Calculated properties

Within WC, WIrCoCu in No. 216 (remark: doubtful) is found to have a mean density of states in a window of roughly ±0.2 eV centred on E_F of 0.575 states/eV per atom and a max. atomic spin moment m_s of 0.935 μB. Within DFT (r2SCAN), V2MoCr3 in No. 65 is found to have a formation energy of 0.05 eV atom⁻¹. KNa4CuO2Se in No. 123 was studied in MACE-MPA-0 (machine-learned potential), where its lowest zone-center optical phonon frequency (negative if imaginary) equals 62.43 cm⁻¹. Within strained cells' stresses (r²SCAN+rVV10), MgHgTe2 in No. 122 (temperature: 600, bands: hse06, carriers: electrons, doping: 19) is found to have a longitudinal modulus used as AMSET input of 58 GPa. Within HSE06 with spin–orbit coupling, holes in BaSrO2 in P4/mmm is found to have a (S²σ/τ)_max at T = 300 K of 12 ×10¹⁰ W/(m K² s), a (S²σ/τ)_max at T = 600 K of 43 ×10¹⁰ W/(m K² s) and a (S²σ/τ)_max at T = 900 K of 84 ×10¹⁰ W/(m K² s). Within DFT (r2SCAN), URhIn5 in No. 123 is found to have a Rh-site V_zz of -1.84 ×10²¹ V/m² and a rhodium electric field gradient (EFG) asymmetry parameter of 0.00. Within DFT (r2SCAN), Y3ZnAl3Sn2 in P-62m is found to have a N(E_F) with SOC of 0.40 per eV per atom. Electrons as charge carriers in SmAuSn in No. 186 was studied in hybrid DFT (HSE06), where its thermoelectric power (TEP) at 600 K with doping of 1e+18 per cubic centimetre equals -18 μV K⁻¹, its thermoelectric power (TEP) at 600 K with doping of 1e+19 per cubic centimetre equals -19 μV K⁻¹, its thermoelectric power (TEP) at 600 K with doping of 1e+20 per cubic centimetre equals -26 μV K⁻¹ and its thermoelectric power (TEP) at 600 K with doping of 1e+21 per cubic centimetre equals -48 μV K⁻¹. Within revTPSS, W3NbC4 in No. 187 is found to have a formation energy of -0.26 eV atom⁻¹. Within BEEF-vdW, Ti2VB2 in P4/mbm is found to have a cell volume per atom of 11.1 Å3/atom. Within r²SCAN with spin–orbit coupling, p-type carriers in AgP3Se6 in No. 5 (remark: The undoped crystal's own electrons and holes change the coefficient by 10 μV/K or more up to 10¹⁸ per cm³ at 900 K, and the second set's often at heavier doping and lower temperature too. Those values hang on the gap, and on giving electrons and holes the same relaxation time. r2SCAN usually makes a gap too narrow. HSE06 gives these bands a gap of 1.38 eV) is found to have a (S²σ/τ)_max at T = 300 K of 6.3 ×10¹⁰ W/(m K² s), a (S²σ/τ)_max at T = 600 K of 17 ×10¹⁰ W/(m K² s) and a (S²σ/τ)_max at T = 900 K of 26 ×10¹⁰ W/(m K² s). NiAuF6 in No. 15 was studied in r²SCAN+U shifted to the HSE06 gap, where its theoretical absorption onset relative to the band gap equals 0.29 eV, its direct absorption edge (α = 10 μm⁻¹) equals 2.50 eV, its α_direct at λ = 589 nm equals 0.00 per μm and its photovoltaic efficiency limit of a 0.5 μm film from direct optical transitions equals 11.7 %. Within hybrid DFT (HSE06), the (311) surface of Sr8N4S in F-43m (ending in half a plane of Sr over N, 2 Sr, Sr and Sr, from the bulk band edges) is found to have a conduction band minimum below the vacuum level of 1.37 eV. Within DFT (r2SCAN), CaGa2Bi in No. 123 is found to have a Ga NQCC (absolute value) of 14.5 MHz, a highest-frequency Ga NQR line of 7.94 MHz, a Bi-site V_zz of 47.2 ×10²¹ V/m², a bismuth electric field gradient (EFG) asymmetry parameter of 0.00, a Bi NQCC (absolute value) of 482 MHz and a highest-frequency Bi NQR line of 80.3 MHz. Within DFT (r2SCAN), LaSeF in No. 187 is found to have a ΔE_hull of 16 meV per atom, an atomization energy per atom of 5.78 eV atom⁻¹ and a ρ of 6.13 g/cm^3. Within DFT (r2SCAN), Sc2NiPt2Cu in No. 72 is found to have a theoretical band gap with SOC of 0.00 eV. Cd3O2 in Cc was studied in DFT (r2SCAN), where its Bader partial charge averaged over Cd sites equals 0.80 e and its Bader partial charge averaged over O sites equals -1.20 e. Within HSE06 with spin–orbit coupling, Zn0.875Mg0.125S0.6875Te0.3125/AlAs on Ge(110) (remark: this method failed a lab check: barrier for electrons) is found to have a barrier height for electrons going from Zn0.875Mg0.125S0.6875Te0.3125 to AlAs of 0.142 eV. Mg2PtO4 in No. 65 was studied in DFT-PBEsol, where its cell volume per atom equals 11.1 Å3/atom. C12H15Cl3 in No. 2 was studied in r²SCAN+rVV10, where its ΔE_hull equals 95 meV per atom, its atomization energy per atom equals 4.54 eV atom⁻¹ and its ρ equals 1.53 g/cm^3. TaTiW2 in No. 123 was studied in DFT (LDA), where its mean density of states in a window of roughly ±0.4 eV centred on E_F equals 1.164 states/eV per atom. SnGe5Se5Te in P3m1 (at 1.5 GPa) was studied in DFT (r2SCAN), where its theoretical E_g (direct) equals 0.495 eV. Within r²SCAN+rVV10, MnW2Se2S4 in No. 7 is found to have a ΔE_hull of 76 meV per atom, an atomization energy per atom of 4.98 eV atom⁻¹, a ρ of 6.96 g/cm^3 and a spin-orbit-corrected formation energy per atom of -0.747 eV atom⁻¹. Ba4Fe3O10 in No. 64 was studied in r²SCAN+U, where its m_e*[001] equals 12 m_e, its electron effective mass m_e* along the b direction equals 22 m_e and its electron effective mass along a equals 40 m_e. Experiment gives LaSb (Fm-3m) a volume of 34.17 Å³/atom (diffraction). NaCl-type LaSb was studied in DFT-PBE, where its cell volume per atom equals 35.1 Å3/atom. Mn2FeCoNi2 in No. 156 was studied in PET-OMat-S (machine-learned potential), where its formation energy equals 0.05 eV atom⁻¹. Within r²SCAN+rVV10, P-4m2 AlInP2(100) [zincblende (110)] on P63/mmc InSe(0001) is found to have a work of interfacial separation of 0.21 J m-2, a minimum atom–atom distance between film and substrate of 3.36 angstrom and a dipole-induced potential shift at the interface of 0.07 eV. H in an interstitial position (H_i) in Sc2TeS2 in No. 71 was studied in r²SCAN+rVV10 with HSE06 band edges, where its (-/+) defect level above the top of the valence band equals 1.22 eV and its (-/+) defect level below the bottom of the conduction band equals 0.30 eV. Cu5Sn2S7 in No. 5 was studied in DFT (r2SCAN), where its λ_dip (reflectance) equals 460 nm and its dip reflectivity R_dip equals 20 %. Within DFT (r2SCAN), CaNi2As2 in No. 139 (remark: metallic, and in good metals electrons carry most of the heat) is found to have a carrier thermal conductivity at 300 K according to the Wiedemann–Franz law of 29 W/m-K, a ratio of bulk to shear moduli (K/G) of 2.06, a speed of longitudinal sound waves of 4.97 km/s, a transverse acoustic velocity of 2.70 km/s, an average sound velocity of 3.01 km/s, a T_D of 353 K and a κ_min of 0.90 W/m-K. Sb-site Te (TeSb) in KSb in No. 14 (site 4e at 0.32 0.6 0.29) was studied in r²SCAN+rVV10 with HSE06 band edges, where its (0/+) defect level above the top of the valence band equals 0.55 eV, its (0/+) defect level below the bottom of the conduction band equals 0.68 eV, its (-/0) defect level above the top of the valence band equals 0.92 eV and its (-/0) defect level below the bottom of the conduction band equals 0.31 eV. K2W(O2)4 in No. 167 was studied in DFT (r2SCAN), where its hole effective mass along [001] equals 47 m_e.